Ni-Cu-Pt compound Ni3Cu2Pt in No. 12 by PBEsol+DMFT -> Sommerfeld coefficient 57.714 mJ/(mol K²)
palladium selenide (PdSe) in No. 166 by PBEsol+DMFT -> Sommerfeld coefficient 2.574 mJ/(mol K²)
zirconium nickel phosphide (ZrNi2P2) in No. 139 by PBEsol+DMFT -> Sommerfeld coefficient 4.180 mJ/(mol K²)
Ni-Ag-Cu compound Ni2AgCu2 in No. 107 by PBEsol+DMFT -> Sommerfeld coefficient 24.735 mJ/(mol K²)
Nb-Ta-Rh compound Nb2TaRh in No. 123 by PBEsol+DMFT -> Sommerfeld coefficient 9.536 mJ/(mol K²)
Nb-Pt compound Nb2Pt in No. 140 by PBEsol+DMFT -> Sommerfeld coefficient 7.530 mJ/(mol K²)
CrNbCN in R3m, (11-20) surface, 4.6 Å film by PBEsol+DMFT -> Sommerfeld coefficient 12.476 mJ/(mol K²)
Ir2Co5 in C2/m, (001) surface, 16.8 Å film by PBEsol+DMFT -> Sommerfeld coefficient 70.21 mJ/(mol K²)
TaNiP in Pnma, (100) surface, 9.1 Å film by PBEsol+DMFT -> Sommerfeld coefficient 4.398 mJ/(mol K²)
Ti-Cu-Al compound TiCu2Al4 in No. 166, same cell size and shape as TiPt2Al4 by PBEsol+DMFT -> Sommerfeld coefficient 6.874 mJ/(mol K²)
Hf3Ta2Co2 in C2/m, at 8 GPa by PBEsol+DMFT -> Sommerfeld coefficient 14.903 mJ/(mol K²)
zirconium molybdenum carbide (Zr2MoC2) in No. 127 by PBEsol+DMFT -> Sommerfeld coefficient 2.870 mJ/(mol K²)
chromium germanide (CrGe) in No. 198, +1.5% (001) biaxial strain, out-of-plane dimension fixed by PBEsol+DMFT -> Sommerfeld coefficient 23.92 mJ/(mol K²)
AlVGe in P4/nmm by PBEsol+DMFT -> Sommerfeld coefficient 5.448 mJ/(mol K²)
Ti-Mn-Ru compound Ti4Mn3Ru in No. 47, biaxially strained by -1.6% in the (001) plane by PBEsol+DMFT -> Sommerfeld coefficient 21.896 mJ/(mol K²)
Nb-Al compound NbAl7 in No. 10 by PBEsol+DMFT -> Sommerfeld coefficient 9.632 mJ/(mol K²)
AlB2-type VB2 in No. 191 by PBEsol+DMFT -> Sommerfeld coefficient 3.486 mJ/(mol K²); vs experimental value: Sommerfeld coefficient 3.99 mJ/(mol K²) (from the heat capacity, on a strongly textured, nearly single-crystalline sample)
iron nickel silicide (Fe3NiSi4) in No. 146, at 5 GPa by PBEsol+DMFT -> Sommerfeld coefficient 33.488 mJ/(mol K²)
PdNi2Ga in P4/mmm, -0.8% biaxial strain in the (110) plane by PBEsol+DMFT -> Sommerfeld coefficient 24.840 mJ/(mol K²)
palladium platinum germanide (PdPt7Ge2) in No. 8 by PBEsol+DMFT -> Sommerfeld coefficient 12.93 mJ/(mol K²)
HfMoS3Te in P3m1, at 4 GPa by PBEsol+DMFT -> Sommerfeld coefficient 8.118 mJ/(mol K²)
Hf-Mn-Ga compound Hf2Mn3Ga in No. 166 by PBEsol+DMFT -> Sommerfeld coefficient 23.502 mJ/(mol K²)
vanadium phosphide (VP4) in No. 15, -2.4% (100) biaxial strain, out-of-plane dimension fixed by PBEsol+DMFT -> Sommerfeld coefficient 7.305 mJ/(mol K²)
MoMn2Pt in C2/m by PBEsol+DMFT -> Sommerfeld coefficient 29.832 mJ/(mol K²)